Simulation summary

cubic ZrN (100)/TiO₂ (100) [P4₂/mnm] junction
functional: r²SCAN+rVV10
shortest distance across: 2.10 Å
interface dipole: -3.41 eV

VNi4Al5 in P4/mmm
functional: r²SCAN
shear modulus: 87.2 GPa
Young's modulus: 220 GPa
Poisson ratio: 0.26
density: 5.67 g/cm³
hydrostatic bulk modulus: 154 GPa
universal anisotropy index: 1.2

Ti₂GaSb₃ in P4̄m2
functional: r²SCAN
unscreened plasma energy of free electrons: 3.55 eV
least unscreened plasma energy over polarisations: 1.70 eV
lowest plasmon: 16.86 eV
sunlight absorbed by an opaque piece: 48 %
daylight through a 10 nm film: 17 %
width of hyperbolic range: 0.00 eV

KTl₂VSe₄ in I4̄2m
functional: r²SCAN+rVV10
field gradient Vzz (K): -2.04 ×10²¹ V/m²
field gradient's asymmetry (K): 0.00
quadrupole coupling size (K): 2.98 MHz
highest NQR line (K): 1.49 MHz
field gradient Vzz (Tl): -13.3 ×10²¹ V/m²
field gradient's asymmetry (Tl): 0.26

Ti3Co4 in I4/mmm
functional: PBEsol+SOC
density of states within about 0.2 eV of the Fermi level: 1.244 states/eV per atom
largest spin moment on one atom: 1.396 μB
largest orbital moment on one atom, in size: 0.068 μB

ScPt9In2 in P4/mmm
functional: r²SCAN
volume: 16 Å³/atom

NaTlCaF₆ in P4₂nm
functional: r²SCAN
electrons per atom (filled shells, Tl 6s): 0.6
band centre from the valence band top (filled shells, Tl 6s): -4.12 eV
electrons per atom (filled shells, Tl 6p): 0.5
band centre from the valence band top (filled shells, Tl 6p): -2.04 eV
electrons per atom (filled shells, F 2p): 5.7
band centre from the valence band top (filled shells, F 2p): -1.04 eV

bismuth trioxide (Bi₂O₃) in Fdd2
functional: a fit to the RPA's screening (on r²SCAN's bands)
inverse range of the screening: 1.27 Å⁻¹

ZnAl4As4Se in R3m
functional: r²SCAN
remark: signs depend on the cell's orientation
Pockels coefficient (r33): -1.31 pm/V
Pockels coefficient (r22): 1.04 pm/V
Pockels coefficient (r51): 0.88 pm/V
Pockels coefficient (r13): 0.88 pm/V

Np2PuO6 in Immm
functional: r²SCAN
formation energy: -3.7 eV/atom

HfZr₂TiN₄ in P3m1
functional: PET-MAD-S 1.6 (machine-learned potential)
remark: without LO-TO splitting
highest zone-center phonon frequency: 656 cm-1

eta-AuSn₄ in Ccce
functional: TM
volume: 25 Å³/atom
measured: AuSn4 (Aea2): volume = 24.84 Å³/atom (diffraction)

Pd₂AuSn₄ in R3̄m, (101̄1)-oriented surface, 7.5 Å film
functional: optPBE-vdW
remark: doubtful: it includes the strain energy of another functional's geometry
surface energy: 0.7 J/m2

MgHfN₂ in R3̄m
functional: OFR2
volume: 11 Å³/atom

ZnIn2SnP4 in I-42m, (101) surface, ending in half a plane of Zn over P
functional: r²SCAN
filled surface states above valence top: 0.36 eV
tensile surface stress averaged over directions: 0.1 N/m

PdPtSb in Pnma
functional: r²SCAN
wavelength (dip in reflectance): 420 nm
reflectance (dip in reflectance): 43 %